Calculated properties

Task: estimate the PET-OMAD-S (machine-learned potential) result for ordered Hf0.5Zr0.5C (space group I41/amd).
Answer: formation energy per atom -0.97 eV atom⁻¹

Task: estimate the r2SCAN result for NaBeSbF6 (space group P21).
Answer: total magnetic moment per atom 0.00 Bohr magnetons per atom

Task: estimate the a learned potential, quasi-harmonic to first order, on a structure that the potential relaxed and DFT didn't result for SnTa2O6 (space group C2/c).
Answer: average linear thermal expansion coefficient at 300 K (machine-learning potential) 5.2 ppm/°C, average linear CTE (300–1000 K, MLIP) 6.2 ppm/°C, average Grüneisen parameter at 300 K from a machine-learning potential 0.75 and thermal pressure coefficient at 300 K from a machine-learning potential 1.87 MPa/K

Q: What does r2SCAN give for Sr2Mg(BO3)2 (space group C2/m)?
A: The calculated density is 4.23 g/cm^3, the formation energy with respect to competing phases is -27 meV per atom and the E_coh is 6.21 eV atom⁻¹.

Q: What does r²SCAN+rVV10 give for Rb2HgO2 (space group I4/mmm)?
A: The compression modulus is 32 GPa.

Task: estimate the GW (G0W0@PBE) result for stishovite (silica) (space group P42/mnm).
Answer: calculated minimum direct band gap 7.938 eV
In the lab, it shows an optical gap of 8.75 eV (single crystal, 290 K, optical absorption threshold).

Task: estimate the r2SCAN result for 2H-tungsten diselenide.
Answer: volume 21.8 Å³ per atom
Experimentally, it has a volume of 20.15 Å³/atom (diffraction).

Task: estimate the HSE06 result for KCuSc2Se4 (space group R3m).
Answer: calculated minimum direct energy gap 1.95 eV

Task: estimate the PBEsol+DMFT at 600 K with no U on the anions result for K2NiF5 (space group P4/mmm) (double counting: following, kelvin: 600).
Answer: magnetic-ion share of the DMFT DOS at the gap edge where that share is smaller (0 if gapless or if a wide band sets the gap) 0.0 %

Task: estimate the r2SCAN result for UAlSi (space group I41md).
Answer: calculated density 7.87 g/cm^3, formation energy with respect to competing phases -16 meV per atom, E_coh 4.95 eV atom⁻¹ and D(EF) 0.18 per eV per atom

Task: estimate the r²SCAN+rVV10 result for indium oxyhydroxide (space group Pmn21).
Answer: calculated minimum direct energy gap 2.58 eV
As measured, it has an optical gap of 3.7 eV (at an unstated temperature, by diffuse reflectance, on a powder).

Task: estimate the PBE+D3(BJ) result for a sheet of Hf2ZrSe6 (space group P-31m) (1 layer).
Answer: cleavage energy 0.43 J m-2